{"compound": "Li4Co3O8", "space_group": "P4_132, #213", "method": "r²SCAN+U", "ρ_calc [g/cc]": 4.27}
{"compound": "CuPt", "space_group": "P-6m2, #187", "method": "PBEsol", "remark": "without LO-TO splitting", "maximum zone-center phonon frequency (no LO-TO splitting) [cm-1]": 242}
{"compound": "TeBr4", "space_group": "I-43m, #217", "method": "r²SCAN+D4", "total magnetic moment per atom [μB/atom]": 0.00}
{"compound": "HfS2", "space_group": "P-3m1, #164", "method": "PBE", "ρ_calc [g/cc]": 5.09, "energy relative to competing phases [meV/atom]": -85, "crystal binding energy relative to isolated atoms [eV atom⁻¹]": 5.75, "experimental value": "density 6.03 g/cm³ (hexagonal, theoretical density)"}
{"compound": "Mo", "method": "r2SCAN", "density of states within about 0.4 eV of the Fermi energy [states/eV per atom]": 0.596, "Drude ħω_p (rms average over x, y and z) [eV]": 8.671, "(ρλ)_avg over directions [10⁻¹⁶ Ω m²]": 6.242, "experimental value": "plasma energy 7.2 eV (295 K, Drude fit); Mo (Im-3m): product of resistivity and mean free path 7.7 10⁻¹⁶ Ω m² (film, 295 K, by Fuchs' model, Fuchs-Sondheimer fit of resistivity against thickness)"}
{"compound": "AlB2-type ScB2", "method": "PBEsol", "unit-cell edge length a [Å]": 3.127, "c-axis lattice parameter [Å]": 3.483, "ρ_calc [g/cc]": 3.749, "mean nearest-neighbour distance [Å]": 2.040, "experimental value": "a = 3.146, c = 3.518 Å (hexagonal), density 3.65 g/cm³"}
{"compound": "B8Se12S3I6", "space_group": "P21/m", "method": "r2SCAN", "ρ_calc [g/cc]": 3.50, "energy relative to competing phases [meV/atom]": 42, "crystal binding energy relative to isolated atoms [eV atom⁻¹]": 3.49}
{"compound": "Li2IrGa", "space_group": "F-43m, #216", "method": "LDA", "calculated energy gap [eV]": 0.00}